Compound, Symmetry, Case, experiment, Method, Remark, Result
Nb3 Ni1 Se6, P6₃22, -, -, DFT (r2SCAN), -, net moment 0.00 μB/atom
Hf10VSnSb4, I422, -, -, DFT (r2SCAN), -, field gradient Vzz (V) 3.16 ×10²¹ V/m²; field gradient's asymmetry (V) 0.02; quadrupole coupling size (V) 3.98 MHz; highest NQR line (V) 0.852 MHz; field gradient Vzz (Sn) -5.38 ×10²¹ V/m²; field gradient's asymmetry (Sn) 0.01
C₈H₁₂S₂, Cmce, -, -, r²SCAN+rVV10, without LO-TO splitting, top optical phonon 3160 cm-1
Mn3 Zn1, Cmcm, -, -, DFT (r2SCAN), -, lead of parallel spins over the best other order -132 meV per magnetic atom
Al1 Fe4 Zn1, Cmcm, -, -, DFT (r2SCAN), -, states at the Fermi level per eV per atom of its element (Fe 3d) 0.45; states at the Fermi level per eV per atom of its element (Zn 3d) 0.015; states at the Fermi level per eV per atom of its element (Al 3p) 0.27
Co1 Pt3 Te8, C2/m, -, -, r²SCAN+rVV10, -, interband ε2 (3 eV) 13; interband ε2 (5 eV) 6.7
Ca2 Nb2 O7, Fd3̄m, -, Ca2 Nb2 O7 (P21): density = 4.39 g/cm³, DFT (r2SCAN), -, shear modulus 101 GPa; Young's modulus 248 GPa; Poisson ratio 0.23; density 4.42 g/cm³; hydrostatic bulk modulus 155 GPa; universal anisotropy index 0.05
Al1 O6 Y3, Cmc2₁, "Y vacancy defect (VY), site 8b at 0.19 0.39 0.04, in the growth that favours it most", -, r²SCAN with HSE06 band edges, -, formation energy with Fermi level at valence band top (charge +3) 3.89 eV; formation energy with Fermi level at valence band top (charge +2) 3.74 eV; formation energy with Fermi level at valence band top (charge +1) 4.24 eV; formation energy with Fermi level at valence band top (charge 0) 5.34 eV; formation energy with Fermi level at valence band top (charge -1) 6.80 eV; formation energy with Fermi level at valence band top (charge -2) 8.69 eV
Mg1 O5 Ti2, C2/c, -, -, DFT (r2SCAN), -, elastic constant (C11) 304 GPa; elastic constant (C12) 129 GPa; elastic constant (C13) 138 GPa; elastic constant (C22) 297 GPa; elastic constant (C23) 74.9 GPa; elastic constant (C33) 319 GPa
monoclinic InNbO₄, -, "interstitial H atom (Hᵢ), in the growth that favours it most", -, r²SCAN with HSE06 band edges, further charges may be stable, formation energy with Fermi level in mid gap -0.06 eV
monoclinic Nb₂O₅(001)/monoclinic Y₂SiO₅(201̄), -, -, -, r²SCAN+rVV10, -, work of separation 1.58 J/m²; shortest distance across 2.02 Å; interface dipole 1.07 eV
Br6 Ni1 Sr1, R3̄m, -, -, DFT (LDA), doubtful: it relaxed to a cell whose proportions differ from the given one's by over 8%, density of states within about 0.2 eV of the Fermi level 0.282 states/eV per atom; shear modulus (Hill average) 12.77 GPa; Young's modulus (Hill average) 33.45 GPa; elastic constant C11 32.72 GPa; elastic constant C12 18.45 GPa; elastic constant C13 33.14 GPa
full-Heusler Mn₂TiAl, -, -, -, DFT (r2SCAN), -, density 5.72 g/cm³
Al2 Cu1 Ni3, Cmmm, -, -, MACE-MPA-0 (machine-learned potential), -, volume 11.8 Å³/atom
Ba2 Mo1 Nb1 O6, Fm3̄m, -, -, r²SCAN+U, -, bulk modulus 166 GPa
Na2 S8 U3, C2/m, -, -, r²SCAN+rVV10, -, density 4.78 g/cm³
La3Rh7Cu2, R-3m, -, -, DFT (r2SCAN), -, mean Bader basin volume (La) 19.7 Å³; mean Bader basin volume (Rh) 18.1 Å³; mean Bader basin volume (Cu) 12.9 Å³
bromoform (CHBr₃), P6₃, -, -, DD-RSH-CAM, -, calculated band gap 7.18 eV
Co3 O12 P3 Sr1, Imma, -, -, r²SCAN+U, -, mean on site force constant (Sr) 91 N/m; mean on site force constant (Co) 211 N/m; mean on site force constant (P) 957 N/m; mean on site force constant (O) 330 N/m
Ag1 Co4 Cu3 O12, Im3̄, -, -, r²SCAN+U, -, interband ε2 (0.5 eV) 3.9; interband ε2 (0.75 eV) 3.4; interband ε2 (1 eV) 4.9; interband ε2 (1.25 eV) 5.3; interband ε2 (1.5 eV) 4.8; interband ε2 (2 eV) 5.1
As5 Ba8 Br1, I4̄, -, -, hybrid DFT (HSE06), -, calculated least direct gap 1.66 eV; calculated band gap with spin-orbit coupling 1.59 eV
LaSeF, P63/mmc, interstitial H, -, r²SCAN with HSE06 band edges, -, transition level above valence band (+1/-1) 1.98 eV; transition level below conduction band (+1/-1) 0.65 eV
Bi12SiO20, I23, "(100) surface, ending in 2 O over Bi2O2, from the bulk band edges", -, DFT (r2SCAN), -, surface ionization energy 5.94 eV
alpha-cristobalite SiO₂, -, -, -, r²SCAN0, -, net moment 0.00 μB/atom
B-Ta₂O₅, C2/c, -, Ta2O5 (Pmmm): volume = 12.73 Å³/atom (diffraction), DFT (r2SCAN), -, volume 12.0 Å³/atom
Ir1 Se4 V1, Cm, -, -, r²SCAN+rVV10, -, permittivity at 633 nm (ε1) 15; permittivity at 633 nm (ε2) 11
Fe3 Zn1, Fm3̄m, (110)-oriented surface, -, DFT (r2SCAN), -, work function 4.78 eV
YIrIn4, Pmma, -, -, DFT (r2SCAN), -, absorption of a small sphere in water (400 to 700 nm) 13 μm²/μm³; absorption of a small sphere in water (700 to 1350 nm) 2.8 μm²/μm³
Nb1 O4 Y1, I4₁/amd, -, -, DFT-PBEsol, -, mean electron mass 0.99 m_e
thortveitite-type Ca₂As₂O₇, -, "O-site H (HO) (site 1 of 3), 1 in 21", -, SevenNet-l3i5 (machine-learned potential), doubtful: the cell's symmetry or starting geometry may have kept it from a lower structure, substitution energy 2.64 eV
F2 H1 Li1, R3̄m, "(101̄0)-oriented surface, 5.2 Å film", -, DFT (r2SCAN), -, surface ionization energy 8.78 eV
Bi1 F5 Hg1, C2/c, -, -, DFT (r2SCAN), -, electron density of states mass 3.4 m_e; effective density of conduction states at 300 K 1.6e+20 per cm³; distance to the next conduction band 0.81 eV; hole mass 2.6 m_e; hole density of states mass 6.7 m_e; effective density of valence states at 300 K 4.4e+20 per cm³